{"compound": "PtGe", "space_group": "C2/m", "method": "r2SCAN", "ΔH_f [eV per atom]": -0.37, "experiment": "PtGe (Pnma): formation enthalpy = -90.79 kJ/mol (direct synthesis calorimetry)"}